First-principles data

NaCeAuSe₃ [No. 11]; r²SCAN+rVV10; formation energy per atom: -1.3 eV/atom
Li4Ta3Mo4Re3N16 [Amm2], (100) surface; GGA-PBEsol (remark: may be polar); specific surface energy: 2.2 J m-2
Sc2Co5InB2 [P4/mbm]; r²SCAN; formation energy per atom: -0.4 eV/atom
Ca2SiSe4 [Pnma]; AMSET without the carriers' screening of phonons (r²SCAN's bands fitted to HSE06's, with spin-orbit coupling); hole mobility at 600 K (AMSET): 2 cm²/Vs; AMSET-calculated p-type power factor maximized over carrier concentration at 600 K: 2.5 μW/(cm K²); Seebeck coefficient calculated with AMSET at 600 K and a hole concentration of 10¹⁹ cm⁻³: 487 uV/K; p-type zT_max at 600 K for an assumed κ_lat: 0.14; AMSET hole mobility along the second-best axis at 600 K: 1 cm²/Vs; inverse hole lifetime due to polar phonons in the impurity-free crystal at 600 K: 458.4 per ps
Sr2AgAuPSb [Cm]; HSE; formation energy per atom: -0.9 eV/atom
CsNa₂BiBr₆ [No. 146]; r²SCAN+rVV10; hull distance: 43 meV atom⁻¹; cohesive energy Ec: 2.90 eV/atom; crystallographic density Dx: 4.22 g/cc; formation energy per atom including spin-orbit coupling: -1.414 eV/atom
alpha-AgSbS2 [C2/c]; r²SCAN; cell volume per atom: 24 A^3/atom [measured: volume = 23.17 Å³/atom (diffraction)]
Sr₈Ag₂N [No. 12]; r²SCAN+rVV10; EFG Vzz (Ag): 5.74 ×10²¹ V/m²; Ag quadrupolar asymmetry parameter ηQ: 0.27; EFG Vzz (N): 2.06 ×10²¹ V/m²; N quadrupolar asymmetry parameter ηQ: 0.07; abs(CQ) for N: 1.02 MHz; highest ν_NQR(N): 0.782 MHz
AuF₅ [No. 15]; r²SCAN+rVV10; Drude plasma frequency: 2.90 eV; r.m.s. Fermi speed: 3.32 ×10⁵ m/s; λ × ρ0: 29.3 ×10⁻¹⁶ Ω m²; lowest plasma frequency ωp: 0.83 eV; largest intraband plasma frequency: 4.86 eV; product of bulk resistivity and mean free path (ρ0λ) along the optimal axis: 13.5 ×10⁻¹⁶ Ω m²
ScRuH₃ [No. 36]; r²SCAN shifted to the HSE06 gap; calculated absorption edge offset above Eg: 0.16 eV; threshold energy for direct absorption of 10 per micrometer: 1.93 eV; absorption coefficient at 589 nm from direct transitions: 14 per μm; ideal PCE at 0.5 μm absorber thickness (direct transitions only): 25.1 %
NaBaScSi2O7 [P21/m], holes; r²SCAN + SOC; absolute Seebeck coefficient S(T = 600 K) at doping level N = 1e+18 cm⁻³: 766 uV/K; absolute Seebeck coefficient S(T = 600 K) at doping level N = 1e+19 cm⁻³: 568 uV/K; absolute Seebeck coefficient S(T = 600 K) at doping level N = 1e+20 cm⁻³: 370 uV/K; absolute Seebeck coefficient S(T = 600 K) at doping level N = 1e+21 cm⁻³: 178 uV/K
calcite-type NiCO₃, temp. 300 K; r²SCAN+U; 50% quantile of the κL-weighted phonon frequency distribution: 116 cm⁻¹; 90% quantile of the κL-weighted phonon frequency distribution: 245 cm⁻¹
Pb₁₅TiO₁₇ [No. 25]; r²SCAN+rVV10; EFG Vzz (Ti): -2.18 ×10²¹ V/m²; Ti quadrupolar asymmetry parameter ηQ: 0.65; abs(CQ) for Ti: 13.0 MHz; highest ν_NQR(Ti): 2.67 MHz
Sr₃ScIrO₆ [No. 167]; r²SCAN; ab-plane effective electron mass: 5.6 m₀; effective electron mass in the c direction: 0.58 m₀
HfZrPd4In2 [P-6m2]; r²SCAN; formation energy per atom: -0.7 eV/atom
FeCo₂SnN [No. 123]; r²SCAN (remark: metallic, and in good metals electrons carry most of the heat); Pugh ratio (K/G): 2.11; compressional wave velocity: 5.83 km/s; vt: 3.14 km/s; Debye velocity: 3.51 km/s; θ_Debye: 463 K; κph,min: 1.3 W m⁻¹ K⁻¹